Simulation summary

## Al₈SnO₁₄ (Pmc2₁)
r²SCAN results
shear elastic modulus: 62 GPa
E-modulus: 162 GPa

## C₁₀H₆CoN₆NaO₈ (P1̄)
r²SCAN+rVV10 results
C44: 22.8 GPa
C55: 19.3 GPa
C66: 14.3 GPa
C14: -1.5 GPa
C15: -6.7 GPa
C16: 5.9 GPa

## magnesium molybdate (I4₁/amd), electron transport
HSE06 + SOC results
maximum PF/τ at room temperature with a Seebeck coefficient of at least 100 μV/K in magnitude: 5.6 ×10¹⁰ W/(m K² s)

## Na₂FeBr₄ (Cmmm)
PBEsol results
ΔHf: -1.15 eV per atom

## LaY₂LuO₆ (P3m1)
HSE06 results
computed Eg (direct): 5.743 eV

## Ca₂ScPd₄Ge₃ (P4̄m2)
HSE06 results
ΔHf: -0.87 eV per atom

## UReO₆ (P2₁/m)
r²SCAN+rVV10 results
largest local moment: 0.90 μB
μ0M: 0.00 T
energetic preference for ferromagnetism over the lowest-lying alternative ordering: -15.8 meV per magnetic atom

## kesterite-type Cu₂ZnGeTe₄, calculated at 300 K
r²SCAN+rVV10 results
lattice thermal conductivity (κl) along [100]: 11 W/mK
b-axis lattice thermal conductivity: 11 W/mK
lattice thermal conductivity along the c axis: 9.9 W/mK
lab value: thermal conductivity = 3.8 W/(m K) (295 K, less the electrons' part, lattice part)

## monoclinic zirconium dioxide (P2₁/c), Zr-site Si complexed with Zr-site Sc
PBE0 results
remark: the host may rearrange around Sc_Zr–Si_Zr(+2); the host may rearrange around Sc_Zr(+1)
complex binding energy for (Sc_Zr-Si_Zr)•• from Sc_Zr• + Si_Zr• (isolated defects minus complex): 0.32 eV

## RbEuI3 (Cmcm), at 300 K
r²SCAN+rVV10 results
cutoff frequency for 50% of the phonon heat transport in 100 nm grains: 31 1/cm
cutoff frequency for 90% of the phonon heat transport in 100 nm grains: 100 1/cm

## cubic SrRuO3 (Pm-3m), (210) surface, ending in half a plane of SrO over RuO2
r²SCAN results
mean of the two principal surface stresses (tension positive): 0.7 N/m

## Y4SeS3 (P63/mmc)
r²SCAN results
free-carrier plasma frequency: 3.07 eV
rms electron group velocity at EF: 4.61 ×10⁵ m/s
figure of merit ρ0λ: 27.4 ×10⁻¹⁶ Ω m²
min. plasma freq.: 1.79 eV
largest principal value of ωp: 3.54 eV
resistivity–mean free path product along the best axis: 21.7 ×10⁻¹⁶ Ω m²

## Zn2GaCr3Se8 (R-3m), at 300 K
r²SCAN results
cubic anharmonic force as a percentage of the harmonic force at classical thermal displacements: 17
percentage share of four-phonon interactions in the scattering of heat-conducting phonons: 6
wave-like tunneling share of κL in percent: 3

## R3m cesium germanium iodide (112̄0) grown on F4̄3m gallium antimonide (110)
r²SCAN+rVV10 results
work per unit area to separate the interface into two free surfaces: 0.378 J/m^2
minimum interfacial distance: 2.64 Å
interface dipole (ID): -0.681 eV

## La₂IrGa₂ (C2/m)
r²SCAN results
free-carrier plasma frequency: 2.97 eV
rms electron group velocity at EF: 3.36 ×10⁵ m/s
figure of merit ρ0λ: 20.3 ×10⁻¹⁶ Ω m²
min. plasma freq.: 2.05 eV
largest principal value of ωp: 4.05 eV
resistivity–mean free path product along the best axis: 11.8 ×10⁻¹⁶ Ω m²

## RbCrBr3 (P-1)
r²SCAN+U+rVV10 results
ΔHf: -1.40 eV per atom

## YZr2Cu4Ge4 (Immm)
r²SCAN results
number of electrons in occupied 4s states per Ge atom: 1.4
centroid of the occupied Ge 4s PDOS (EF = 0): -9.73 eV
number of electrons in occupied 4p states per Ge atom: 3.3
centroid of the occupied Ge 4p PDOS (EF = 0): -3.77 eV

## Sc3TiFe8 (R3m)
r²SCAN results
partial DOS of Sc 3d states at EF per eV and Sc atom: 0.18
partial DOS of Ti 3d states at EF per eV and Ti atom: 0.22
partial DOS of Fe 3d states at EF per eV and Fe atom: 0.14

## NbMoN (P4/nmm)
r²SCAN results
remark: doubtful
bare c-axis plasma frequency ωp,c: 2.343 eV

## Ti₃CoPt₂ (P4/mmm)
r²SCAN results
net magnetization: 0.34 Bohr magnetons per atom

## YCo₂GeSi (I4mm)
r²SCAN results
partial DOS of Y 4d states at EF per eV and Y atom: 0.44
partial DOS of Co 3d states at EF per eV and Co atom: 0.62
partial DOS of Ge 4s states at EF per eV and Ge atom: 0.017
partial DOS of Ge 4p states at EF per eV and Ge atom: 0.19
partial DOS of Si 3p states at EF per eV and Si atom: 0.15

## Ti₂PtAuAl₂ (P6̄m2)
r²SCAN results
magnon bandwidth: 310 meV

## CaPd2Ge (Pnma)
r²SCAN results
size of the Pd NMR quadrupolar coupling CQ: 93.0 MHz
highest zero-field quadrupole resonance frequency of the Pd nuclei: 25.8 MHz
EFG Vzz (Ge): 4.76 ×10²¹ V/m²
(Vxx − Vyy)/Vzz at the Ge site: 0.07
size of the Ge NMR quadrupolar coupling CQ: 22.6 MHz
highest zero-field quadrupole resonance frequency of the Ge nuclei: 3.76 MHz

## BaY₂AgAu₂In₃ (Amm2)
r²SCAN results
number of electrons in occupied 5d states per Au atom: 9.6
centroid of the occupied Au 5d PDOS (EF = 0): -4.96 eV
number of electrons in occupied 5s states per In atom: 1.3
centroid of the occupied In 5s PDOS (EF = 0): -5.53 eV
number of electrons in occupied 5p states per In atom: 2.5
centroid of the occupied In 5p PDOS (EF = 0): -2.35 eV